Simulation summary

* BN in F-43m, -0.5% biaxial strain in the (111) plane: non-SCC DFTB (tight binding) average volume per atom 6.3 Å³ per atom; vs experimental value: unstrained BN (F-43m): volume = 5.91 Å³/atom (diffraction)
* Sr2ZnN2 in I4/mmm, No. 139, +1.5% isotropic strain within the (001) plane: HSE06@PBE calculated direct gap E_g,dir 1.768 eV
* Al2CS(11-20) surface in P3m1, No. 156, 5.2 Å slab: DFT-LDA (remark: doubtful: it includes the strain energy of another functional's geometry) surface energy γ 1.45 J/m2
* AgAl5S8 in C2/m: HSE06 hybrid DFT calculated band gap 0.16 eV
* A15 Mo3Os in Pm-3n, No. 223: r2SCAN meta-GGA net magnetization 0.00 Bohr magnetons per atom
* ZrNbI5 in P-1, No. 2: r²SCAN+rVV10 density ρ 5.77 g cm⁻³, energy relative to competing phases 8 meV atom⁻¹, cohesive energy per atom 3.75 eV atom⁻¹
* SrAl2SiO6 in Cmcm, temperature: 300: Boltzmann equation in PET-MAD, on a structure that the potential relaxed and DFT didn't MLIP-BTE ⟨κ_lat⟩ at 300 K 17.41 W/(m K), maximum directional lattice thermal conductivity κ_lat at T = 300 K (BTE with MLIP force constants) 22.13 W/(m K), min. principal κ_L (300 K, BTE, MLIP) 8.63 W/(m K), highest-to-lowest directional ratio of lattice thermal conductivity κ_l at 300 K obtained by solving the BTE with a machine learning potential (MLP) 2.56, isotopically pure mean κ_L at 300 K (MLIP, BTE) 17.50 W/(m K), mean ratio of phonon linewidth to phonon frequency at 300 K from the Boltzmann equation with MLIP force constants 1.0 %
* germanium carbide (GeC) in P63mc, No. 186, constrained to the SiC lattice: PBEsol+D3(BJ) calculated direct gap E_g,dir 3.836 eV
* Cu3Mn5O12 in Im-3: r²SCAN+U calculated direct band gap 0.52 eV
* wurtzite zinc sulfide in P63mc, No. 186, -2% isotropic strain within the (11-20) plane: DFT (PBEsol) VRH Poisson's ratio 0.331, isotropic aggregate V_P 5.513 km s⁻¹, transverse sound velocity v_t of the polycrystalline aggregate 2.771 km s⁻¹, elastic-constant Debye temperature T_D 348.1 K; vs experimental value: unstrained ZnS (F-43m): transverse speed of sound = 2.78 km/s (from the shear modulus and density); unstrained ZnS (P63mc): Poisson's ratio = 0.31 (single crystal); unstrained ZnS (phase not stated): Debye temperature = 315 K (calorimetric, low-temperature limit); unstrained ZnS (sphalerite, F-43m): longitudinal speed of sound = 5.38 km/s
* Bi4Te2S in R-3m, No. 166: rev-vdW-DF2 density ρ 8.24 g cm⁻³, electronic density of states at the Fermi level N(E_F) 0.02 per eV per atom; vs experimental value: density = 8.39 g/cm³ (joséite-B, calculated from measured cell, X-ray cell)
* Ga2TeSe in P3m1, No. 156, two-dimensional structure, 3 monolayers: HSE06@PBE (remark: doubtful) CBM depth below vacuum 3.60 eV
* LiPbF3 in R3m, No. 160: r2SCAN meta-GGA density ρ 7.37 g cm⁻³, energy relative to competing phases 13 meV atom⁻¹, cohesive energy per atom 4.18 eV atom⁻¹
* WAlC2 in P3m1, No. 156: r2SCAN meta-GGA a-axis length 3.308 Å, c lattice constant 5.318 Å, density ρ 7.737 g cm⁻³, average nearest-neighbor distance ⟨d_NN⟩ 1.974 Å
* lithium hexafluorotantalate (LiTaF6) in R-3, No. 148: HSE06 hybrid DFT calculated band gap 8.66 eV
* CuPtF6 in P-1: r2SCAN meta-GGA density ρ 6.38 g cm⁻³, energy relative to competing phases -69 meV atom⁻¹, cohesive energy per atom 3.51 eV atom⁻¹
* W5Ti3 in R32: EAM (force field) (remark: without LO-TO splitting) top zone-centre optical mode 372 cm⁻¹
* BaPdHg in P63/mmc: PBEsol with the coupling to phonons Sommerfeld constant γ 3.61 mJ/(mol K²)
* Mg2Pt2BiSb(0001) surface in R3m, No. 160: RPBE RPBE ΔE_ads(*H) -0.18 eV, adsorption energy of CH3 calculated with the RPBE functional 1.01 eV, E_ads(H) − E_ads(CH3) (RPBE) -1.19 eV
* Na2GdBiTe4 in Cccm: r²SCAN+rVV10 average volume per atom 31.6 Å³ per atom
* LuOs3B in Pm-3m: r2SCAN meta-GGA formation enthalpy -0.13 eV atom⁻¹
* FeSi2 in P4/mmm: r²SCAN+rVV10 density ρ 5.09 g cm⁻³, cohesive energy per atom 5.09 eV atom⁻¹, electronic density of states at the Fermi level N(E_F) 0.299 per eV per atom; vs experimental value: density = 4.75 g/cm³ (tetragonal)
* Rb2TiO3 in Cmcm: r2SCAN meta-GGA (remark: without LO-TO splitting) top zone-centre optical mode 795 cm⁻¹
* PbF4 in I41/amd: r²SCAN+rVV10 density ρ 7.30 g cm⁻³, cohesive energy per atom 3.44 eV atom⁻¹; vs experimental value: PbF4 (I4/mmm): density = 6.7 g/cm³, cohesive energy = 3.02 eV per atom (heats of formation)
* Nb3SnH in Ama2, No. 40: r2SCAN meta-GGA formation enthalpy -0.30 eV atom⁻¹
* Sc2GaN3 in I4/mmm, No. 139, [001] axis strained uniaxially by -4.5%: DFT (PBEsol) bulk modulus B 222 GPa
* CaTm2HfS6 in R3, No. 146: r2SCAN meta-GGA (remark: 4f levels left out) calculated band gap 2.58 eV
* Ca2CuH5 in I4mm, No. 107: r2SCAN meta-GGA density ρ 2.91 g cm⁻³, energy relative to competing phases 35 meV atom⁻¹, cohesive energy per atom 2.94 eV atom⁻¹, electronic density of states at the Fermi level N(E_F) 0.06 per eV per atom
* CsIn4AlTe8 in C2/m, No. 12: r²SCAN+rVV10 density ρ 5.76 g cm⁻³, cohesive energy per atom 3.06 eV atom⁻¹
* NiAs-type nickel(II) telluride in P63/mmc, No. 194: r²SCAN+rVV10 largest plasma energy ħω_p along any direction 6.14 eV, largest minus smallest principal plasma frequency 0.98 eV
* NaCu3Te2 in R-3m, No. 166: r2SCAN meta-GGA density ρ 6.29 g cm⁻³, energy relative to competing phases 59 meV atom⁻¹, cohesive energy per atom 3.17 eV atom⁻¹
* ThCuPO in P4/nmm, No. 129: HSE06 hybrid DFT average volume per atom 15.7 Å³ per atom